Calculated properties

At the DFT-HSE06 level, RbBaCuSnSe4 (I-4) shows a formation energy of -1.06 eV per atom.
According to DFT-r2SCAN, Al1 In3 Mg2 O8 (R3̄m, no. 166) has a formation energy of -2.36 eV per atom.
According to DFT-r2SCAN, Fe4 Ni3 Pt2 (Imm2, no. 44) has a formation energy of -0.18 eV per atom.
At the DFT-r2SCAN level, Ag1 Au1 Pd1 Pt1 (R3m, no. 160) shows a formation energy of -0.04 eV per atom.
At the DFT-r2SCAN level, Pd3Ni3Ge2Si (P-62m) shows a formation energy of -0.49 eV per atom.
According to DFT-r2SCAN, Cd1 Ce6 S14 Si2 (P3, no. 143) has a formation energy of -1.90 eV per atom.
At the r²SCAN+U+rVV10 level, Br4 Co1 Li1 Rb1 (P2₁/m, no. 11) shows a formation energy of -1.33 eV per atom.
According to DFT-PBEsol, O8 Sn1 Sr1 V2 (P3̄m1, no. 164) has a formation energy of -2.42 eV per atom.
According to revPBE+D3, Ca1 Fe1 O6 Si2 (C2/c, no. 15) has a formation energy of -2.48 eV per atom. Experiment gives it a formation enthalpy of -2849.2 kJ/mol (hedenbergite, 298 K).
According to SevenNet-0 (machine-learned potential), CsRbYInO4 (P2/m) has a formation energy of -2.06 eV per atom.
At the DFT-r2SCAN level, ZnTiF6 (Fm-3m) shows a formation energy of -3.28 eV per atom.
According to DFT-r2SCAN, As1 Bi1 Cd2 O6 (Cmc2₁, no. 36) has a formation energy of -1.41 eV per atom.
According to DFT-r2SCAN, RbGaGe (P63/mmc) has a formation energy of -0.26 eV per atom.
At the r²SCAN+SOC level, Mo5 Nb1 Ta4 (P4/mmm, no. 123) (remark: doubtful: it includes the strain energy of another functional's geometry) shows a formation energy of -0.19 eV per atom.
According to DFT (LDA), La2V2C3 (C2/m) (remark: doubtful: it includes the strain energy of another functional's geometry) has a formation energy of -0.29 eV per atom.
At the DFT-PBEsol level, Pt4 S1 (P4̄2₁c, no. 114) shows a formation energy of 0.09 eV per atom.
According to RPA@r²SCAN, In1 Mg2 N1 (R3̄m, no. 166) has a formation energy of -0.55 eV per atom.
According to DFT-r2SCAN, N2 Th1 (Pbca, no. 61) (spin polarisation off) has a formation energy of -1.26 eV per atom.
According to DFT-PBEsol, Al3 Ni1 Rh1 (Cmcm, no. 63) has a formation energy of -0.69 eV per atom.
At the DFT-PBEsol level, Mo1 Nb1 (R3̄m, no. 166) shows a formation energy of 0.27 eV per atom.
According to LAK, Ni2 Si4 Ti1 W1 (P2/m, no. 10) (remark: doubtful: it includes the strain energy of another functional's geometry) has a formation energy of -0.20 eV per atom.
According to DFT-r2SCAN, ScPd4Au4 (I4/mmm) has a formation energy of -0.46 eV per atom.
At the DFT-r2SCAN level, Na2Y2SnS6 (C2/m) shows a formation energy of -1.65 eV per atom.
According to DFT (LDA), O6 Sr2 Ti1 Zr1 (Pm, no. 6) (remark: doubtful: it includes the strain energy of another functional's geometry) has a formation energy of -3.49 eV per atom.
At the DFT-r2SCAN level, Fe1 O4 Sr1 (I4₁/a, no. 88) shows a formation energy of -1.84 eV per atom.
At the PET-OMat-S (machine-learned potential) level, B4 Ti3 Zr1 (Pmm2, no. 25) shows a formation energy of -0.77 eV per atom.
According to MS-B86bl, Mo2 S8 W1 Zr1 (P6̄m2, no. 187) (remark: doubtful: it includes the strain energy of another functional's geometry) has a formation energy of -0.80 eV per atom.
According to DFT-r2SCAN, ilmenite CdTiO₃ has a formation energy of -2.55 eV per atom. In the lab, it shows a formation enthalpy of -1231 kJ/mol (298 K, Barin's thermochemical tables).
According to DFT-r2SCAN, B2 Be1 O4 (P1̄, no. 2) has a formation energy of -2.68 eV per atom.
At the DFT-r2SCAN level, Ga3 N8 Sr8 (C2/m, no. 12) shows a formation energy of -0.76 eV per atom.
According to DFT-r2SCAN, Au3 Ca2 Ga6 (P6̄2m, no. 189) has a formation energy of -0.54 eV per atom.
At the r²SCAN+rVV10 level, La2 O1 Sb1 (P4/nmm, no. 129) shows a formation energy of -2.37 eV per atom.